Calculated properties

Calculations on Ca2AgGa2 (C2/m) with r2SCAN yield a K_0 of 49 GPa.
Calculations on MgSc2Ir (P4/mmm) with r2SCAN yield a cell volume per atom of 20.4 Å³/atom.
With r²SCAN+U+rVV10, we obtain for K3NaVBr6 (R-3m) a computed bandgap energy of 3.11 eV.
With r2SCAN, we obtain for V4Mo2Ge3C3 (C2/c) a main component V_zz of the EFG tensor at Mo of 1.56 ×10²¹ V/m², an asymmetry parameter η of the Mo EFG tensor of 0.66, an abs(C_Q) for Mo of 0.829 MHz and a frequency of the uppermost Mo NQR line of 0.232 MHz.
With r²SCAN+rVV10 shifted to the HSE06 gap, we obtain for C16H15BrN2S2 (P-1) a refractive index at 589 nm for light polarized at 22° to b of 1.62, a refractive index at 589 nm for light polarized at 6° to a of 2.00 and a principal index of refraction at λ = 589 nm with vibration direction 29° from c of 2.25.
Calculations on PtFe6Ni7 (P4/mmm) (at 3 GPa) with PBEsol (remark: doubtful: the average over energy may be far from the value at the Fermi level itself, and can even change the other way) yield a mean density of states in a window of roughly ±0.4 eV centred on E_F of 0.930 states/eV per atom.
With rev-vdW-DF2, we obtain for half-Heusler ZrCoSb (F-43m) an orientation-averaged shear modulus G of 79.6 GPa, an E_iso of 201 GPa, an isotropic transverse contraction ratio of 0.262, an elastic stiffness coefficient c11 of 276 GPa, an elastic stiffness coefficient c12 of 73.4 GPa and an elastic stiffness coefficient c13 of 73.4 GPa. When ZrCoSb (F-43m) is measured, the Young's modulus is 201 GPa.
With revPBE+D3, we obtain for gadolinium orthoferrite (GdFeO3) a unit cell dimension a of 5.645 Å, a unit-cell parameter b of 7.653 Å and a lattice constant c of 5.323 Å. Measurements on GdFeO3 (Pnma) find a = 5.346, b = 5.6, c = 7.662 Å (orthorhombic perovskite, 293 K, Pbnm setting, powder XRD, on the paper's own axes).
With r²SCAN+U, we obtain for holmium orthoferrite perovskite (at 600 K) a frequency below which phonons contribute 50% of κ_L in 100 nm grains of 68 cm⁻¹ and a frequency below which phonons contribute 90% of κ_L in 100 nm grains of 339 cm⁻¹.
With r²SCAN + SOC, we obtain for Nb2Fe3Zn (P63/mmc) an orbital moment per Nb atom (M ∥ c) of -0.009 μ_B and an orbital contribution to the Nb magnetic moment with spins oriented along the a axis of -0.007 μ_B.
With r2SCAN, we obtain for ZnInGa6 (Pmm2) a Re ε_r at 633 nm wavelength of -14 and an ε″(633 nm) of 9.7.
Calculations on phosphorus on the boron site (PB) in wurtzite boron phosphide with r²SCAN with HSE06 band edges yield a ZPL of the conduction-band-to-defect transition (initial charge state +2) of 0.90 eV, a d_FC (electron capture, initial charge state +2) of 0.16 eV, an average phonon energy for electron capture in charge state +2 of 49 meV, a lower bound on the electron–phonon coupling strength (Huang–Rhys S) for electron capture at defect charge +2 of 3.2, a classical electron capture barrier ΔE_b (initial charge +2) of 0.90 eV and a peak emission energy E_em for electron capture at charge +2 (if radiative) of 0.75 eV.
With r2SCAN, we obtain for Sn2N3O10 (Cm) a cell volume per atom of 13.7 Å³/atom.
With r2SCAN, we obtain for Mg2Pt2Ga (C2/c) a hyperbolic bandwidth of 0.00 eV and an average interband ε₂ between 800 and 2500 nm of 44.
Calculations on Sr3CaNi2 (C2/m) with r²SCAN+rVV10 yield a number of 3d electrons per nickel atom in filled states of 9.1 and a normalized first moment of the occupied Ni 3d projected density of states about E_F of -1.68 eV.
With r2SCAN, we obtain for Ba9Zn4N (I4/m) a C11 of 28.4 GPa, a C12 of 9.7 GPa, a C13 of 11.2 GPa, a C33 of 31.9 GPa, a C44 of 11.4 GPa and a C66 of 2.4 GPa.